Computed values

Compound, Symmetry, Case, Functional, Remark, Result, observed
Y5Pd6, Cmmm, -, r2SCAN meta-GGA, -, states at the Fermi level per eV per atom of its element (Y 4d) 0.76; states at the Fermi level per eV per atom of its element (Pd 4d) 0.16, -
potassium strontium hexanitrocuprate(II) (K₂SrCu(NO₂)₆), Fmmm, -, r2SCAN meta-GGA, -, electron density of states mass 12 m_e; effective density of conduction states at 300 K 1.1e+21 per cm³; distance to the next conduction band of its spin 0.83 eV; hole mass 9.7 m_e; hole density of states mass 12 m_e; effective density of valence states at 300 K 1.1e+21 per cm³, -
Co4RhIr3, C2/m, -, r2SCAN meta-GGA, -, states at Fermi level with spin-orbit coupling 1.06 per eV per atom; cohesive energy with spin-orbit coupling 5.31 eV/atom, -
Hf₄Zr₂CN₅, C2/m, "(010)-oriented surface, 9.6 Å film", DFT (PBEsol), -, density of states within about 0.2 eV of the Fermi level 0.373 states/eV per atom, -
LiPuBr₅, C2/c, -, r2SCAN+rVV10 shifted to the HSE06 gap, -, calculated onset above band gap 0.07 eV; onset of direct absorption at 10 per μm 2.46 eV; direct absorption at 589 nm 3.6 per μm; efficiency of an ideal solar cell 0.5 μm thick by direct absorption 22.0 %, -
Hf₂Ga₃, Fdd2, "(010)-oriented surface, a half layer of Ga termination above Hf", r2SCAN meta-GGA, -, surface energy 1.91 J/m², -
KTh₂Se₆, Immm, -, r2SCAN+rVV10, -, quadrupole coupling size (Th) 891 MHz; highest NQR line (Th) 265 MHz, -
WTaRu₆, P6̄m2, -, PET-MAD-S 1.6 (machine-learned potential), -, lowest optical phonon at the zone centre (negative if imaginary) 84.03 cm⁻¹, -
yttrium platinum antimonide (YPtSb), F4̄3m, "V(Sb) center, in the growth that favours it most", r2SCAN with HSE06 band edges, further charges may be stable, formation energy with Fermi level in mid gap 2.88 eV, -
YCu₂Zn₅, Immm, -, r2SCAN meta-GGA, -, states at the Fermi level per eV per atom of its element (Y 4d) 0.95; states at the Fermi level per eV per atom of its element (Cu 3d) 0.085; states at the Fermi level per eV per atom of its element (Zn 3d) 0.008, -
V₃MnIr₆, P2₁/m, -, r2SCAN meta-GGA, -, mean Bader charge (V) 1.29 e; mean Bader charge (Mn) 0.80 e; mean Bader charge (Ir) -0.78 e, -
Y2PdGe, Amm2, "(110) surface, 11.5 Å film", r2SCAN+SOC, doubtful: it includes the strain energy of another functional's geometry, surface energy 1.11 J/m², -
magnesium fluosilicate (MgSiF₆), R3̄, -, first-order quasi-harmonic phonons in HSE06 (with r2SCAN's k-mesh correction), -, thermal expansion along a at 300 K by HSE06 28.9 10⁻⁶/K; thermal expansion along b at 300 K by HSE06 28.9 10⁻⁶/K; thermal expansion along c at 300 K by HSE06 4.6 10⁻⁶/K; lowest thermal expansion in any direction at 300 K by HSE06 4.6 10⁻⁶/K; highest thermal expansion in any direction at 300 K by HSE06 28.9 10⁻⁶/K, -
KSeO₂Cl, P2₁/m, -, r2SCAN meta-GGA, -, electron mass (along a) 0.21 m_e; electron mass (along b) 4.6 m_e, -
Sc2TiGeO7, Cm, -, HSE06 hybrid DFT, doubtful: it includes the strain energy of another functional's geometry, energy of mixing from Sc2Ge2O7 and Sc2Ti2O7 in the C2/m structure -4.383 meV/atom, -
CsScMnBr6, P312, "Cl substituting for Br, 16.7% Cl", DFT-LDA, -, calculated widest gap near the Fermi level 2.202 eV; calculated gap between filled and empty levels 2.202 eV, -
CrZr3S6, R-3, -, r2SCAN meta-GGA, -, bulk modulus 57 GPa, -
Ge₃Si₂C, Cm, +2% biaxial strain in the (001) plane, HSE06 hybrid DFT, -, density of states within about 0.2 eV of the Fermi level 0.018 states/eV per atom, -
YAuTe₂, Cm, -, r2SCAN+rVV10, -, elastic constant (C46) 8.5 GPa, -
GaAl(BO3)2, R-3, at 600 K, r2SCAN meta-GGA, -, median free path (heat carriers) 19 nm; median speed (heat carriers) 4.9 km/s; median lifetime (heat carriers) 3.4 ps, -
MgBeZn₂Te₄, R3m, -1.6% biaxial strain in the (10-10) plane, HSE06 hybrid DFT, -, volume 27.9 Å³ per atom, -
C40 NbSi2, P6222, -, DFT (PBEsol), -, shear modulus 149 GPa; Young's modulus 354 GPa, "shear modulus 153.2 GPa (single crystal, resonant ultrasound spectroscopy), Young's modulus 362.8 GPa (single crystal, resonant ultrasound spectroscopy)"
ZrCuSiAs-type LaMnAsO, -, -, r2SCAN meta-GGA, -, highest phonon frequency 523 cm-1; highest longitudinal phonon frequency at gamma 516 cm-1; mean phonon frequency 206 cm-1; Debye temperature of the mean phonon frequency 395 K; widest phonon gap 20 cm-1; zero point energy 38.3 meV/atom, -
NaGa₄I₅, I4/m, -, HSE06 hybrid DFT, -, calculated least direct gap 2.22 eV; calculated band gap with spin-orbit coupling 2.17 eV; calculated least direct gap with spin-orbit coupling 2.17 eV, -